Calculated properties

Within optB88-vdW, Rb₂Pt₃Se₂S₂ in Fmm2, orthorhombic (1/1 SL) is found to have a formation energy per atom of -0.82 eV/atom.

CaGd2O4 in Fd-3m was studied in DFT (r2SCAN), where its energy offset ΔE to the next same-spin valence band equals 0.15 eV.

RbCuFeBr₅ in P1, triclinic was studied in r2SCAN+U+rVV10, where its convex hull distance ΔE_hull equals 53 meV/atom and its mass density equals 4.19 g/cc.

GaAl3P2Sb2 in P-4m2 (+2% uniaxial strain along [001]) was studied in DFT (r2SCAN), where its lowest ω_opt(Γ) (< 0 if imaginary) equals 58.38 cm-1.

Hf₂CuIr in Fm3̄m, cubic was studied in WC, where its average DOS within approximately ±0.2 eV of the Fermi level equals 0.702 states/eV per atom.

Within BLYP, Rb2K2HgP2 in R-3m is found to have a computed VBM–CBM gap of 0.77 eV.

Tl₄PoSe₄ in C2/m, monoclinic was studied in r2SCAN+rVV10, where its cell volume per atom equals 29.7 Å3/atom.

Within r2SCAN+rVV10, C₁₀H₆N₄O₄S₂ in P2₁/c, monoclinic is found to have a shortest C–H bond length of 1.08 Å, a shortest O–N bond length of 1.23 Å, a shortest C–N bond length of 1.33 Å, a smallest carbon–carbon separation d_min of 1.37 Å and a shortest C–S bond length of 1.75 Å.

Interstitial Ge in Ca2Ge in Pnma was studied in r2SCAN with HSE06 band edges, where its unpaired-electron count n_unp at a net charge of +1 equals 1, its unpaired-electron count n_unp at a net charge of 0 equals 2, its unpaired-electron count n_unp at a net charge of -1 equals 1 and its unpaired-electron count n_unp at a net charge of -2 equals 0.00.

Within DFT (r2SCAN), monoclinic Dy2O3 in C2/m is found to have a r2SCAN-BTE phonon thermal conductivity at 300 K, maximised over all directions of 4.64 W/m-K.

Within r2SCAN+rVV10, Sr₂Ga in C2/m, monoclinic is found to have a resistivity–mean free path product along the worst axis of 78.6 ×10⁻¹⁶ Ω m².

Within DFT (r2SCAN), Au5Zn4 in Immm is found to have a resistivity–mean free path product along the worst axis of 11.0 ×10⁻¹⁶ Ω m².

Within DFT (r2SCAN), Nb3SiN in Cmcm is found to have a cell volume per atom of 14.1 Å3/atom.

V_S in BiIn₃S₄ in Cc, monoclinic (4a position with (x, y, z) = (0.37, 0.22, 0.07)) was studied in DD-RSH-CAM (remark: further charges may be stable), where its ε(0/2+) − E_v equals 1.03 eV and its E_c − ε(0/2+) equals 0.24 eV.

MgAgZn4 in F-43m was studied in DFT (r2SCAN), where its plasma energy ħω_p equals 6.3 eV, its rms Fermi velocity equals 0.97 ×10⁶ m/s, its Fermi-level density of states g(E_F) summed over spin equals 0.25 per eV per atom, its Eliashberg coupling constant λ equals 0.37, its electron–phonon transport coupling constant λ_tr equals 0.37 and its phonon energy at 50% of the integrated transport EPC strength λ_tr equals 12 meV.

Within r2SCAN with HSE06 band edges, MnW on amorphous HfO2 (remark: a learned potential made the glass; doubtful) is found to have a p-SBH of 3.911 eV.

Within DFT (r2SCAN), β-NbPd₃ in Pmmn, orthorhombic is found to have a Fermi-level DOS projected onto Nb 4d orbitals (per eV per Nb atom) of 0.85 and a Fermi-level DOS projected onto Pd 4d orbitals (per eV per Pd atom) of 0.15.

Within DFT (r2SCAN), Sc₈RhIn₃ in P6₃mc, hexagonal is found to have an electron occupation of the 3d subshell per scandium atom of 1.8, a barycentre of the filled part of the Sc 3d band referenced to the Fermi energy of -1.39 eV, an electron occupation of the 4d subshell per rhodium atom of 8.3, a barycentre of the filled part of the Rh 4d band referenced to the Fermi energy of -2.84 eV, an electron occupation of the 5s subshell per indium atom of 1.3 and a barycentre of the filled part of the In 5s band referenced to the Fermi energy of -5.93 eV.

C₁₆H₁₄Ag₄I₅N in Pc, monoclinic was studied in hybrid DFT (HSE06), where its computed lowest direct bandgap equals 1.98 eV, its computed band gap in the presence of spin-orbit coupling equals 1.78 eV and its computed min. direct gap (incl. SOC) equals 1.78 eV.

Within DFT (r2SCAN), ScMnRhPt in F4̄3m, cubic is found to have a reflection dip wavelength λ_dip of 400 nm and a dip reflectance of 37 %.

NbVO₄ in P2/c, monoclinic was studied in r2SCAN+U, where its mean onsite force constant of the niobium atoms equals 453 N/m, its mean onsite force constant of the vanadium atoms equals 272 N/m and its mean onsite force constant of the oxygen atoms equals 215 N/m.

Within DFT (r2SCAN), Cs3B6H12S4Br in P63mc is found to have a convex hull distance ΔE_hull of 0.0 meV/atom, a cohesive energy of the solid of 3.69 eV/atom and a mass density of 2.73 g/cc.

Within SG4, V_Hf⁰ in HfCuAl₂ in P4/mmm, tetragonal (pure-element reservoirs, 32-atom supercell) (remark: doubtful: it includes the strain energy of another functional's geometry) is found to have a formation energy of 2.69 eV.

AgIn3Sb2Te2 in P-4m2 was studied in r2SCAN+rVV10, where its average phonon wavenumber equals 110 cm-1, its Debye temperature from the mean phonon frequency equals 211 K, its largest frequency gap in the phonon band structure equals 0 cm-1, its ZPE equals 20.4 meV/atom and its constant-volume specific heat capacity at 298 K equals 0.204 J/(g K).

Tl₃Sb₃O₁₁ in R3̄, rhombohedral was studied in DFT (r2SCAN), where its mass density equals 8.61 g/cc, its energy above the convex hull of competing phases equals 114 meV/atom and its cohesive energy of the solid equals 3.83 eV/atom.

Within r2SCAN+rVV10, C₁₂H₉Cl₄NO in P1̄, triclinic is found to have an electron occupation of the 2p subshell per nitrogen atom of 4.1, a band center ε_2p − E_VBM of occupied N states of -5.59 eV, an electron occupation of the 3p subshell per chlorine atom of 5.0 and a band center ε_3p − E_VBM of occupied Cl states of -3.47 eV.

Within r2SCAN+U shifted to the HSE06 gap, BaNiF₅ in P2₁2₁2₁, orthorhombic is found to have a photon energy at which the direct absorption coefficient reaches 1 μm⁻¹ of 3.27 eV, a computed blueshift of the absorption onset from the bandgap of 0.08 eV, a photon energy at which the direct absorption coefficient reaches 10 μm⁻¹ of 3.40 eV, an absorption coefficient at 589 nm from direct transitions of 0.00 per μm and a maximum theoretical PV efficiency for a 0.5-micrometer-thick absorber (direct absorption only) of 2.4 %.

PtAu₂Sn₂Ge₂ in C2/m, monoclinic was studied in DFT (r2SCAN), where its cell volume per atom equals 20.7 Å3/atom.

cubic caesium lead chloride was studied in AM05, where its elastic stiffness constant C33 equals 50.9 GPa, its elastic stiffness constant C44 equals 5.2 GPa and its elastic stiffness constant C66 equals 5.2 GPa. In the lab, it shows a C44 of 5.04 GPa (by ultrasound).

BaSr₂O₃ in P3̄m1, trigonal was studied in DFT-PBEsol (remark: doubtful), where its m_h* (harmonic average over directions) equals 1.070 m₀.

A neutral Au vacancy in PtPdAuBi in F-43m (32-atom cell, from the pure elements) was studied in PET-OMAD-S (machine-learned potential), where its formation energy equals 0.73 eV.

MgCo(OH)₂Cl₂ in P3m1, trigonal was studied in r2SCAN+U+rVV10, where its electron occupation of the 3d subshell per cobalt atom equals 7.2, its band center ε_3d − E_VBM of occupied Co states equals -2.69 eV, its electron occupation of the 2p subshell per oxygen atom equals 5.2, its band center ε_2p − E_VBM of occupied O states equals -3.81 eV, its electron occupation of the 1s subshell per hydrogen atom equals 0.3 and its band center ε_1s − E_VBM of occupied H states equals -6.28 eV.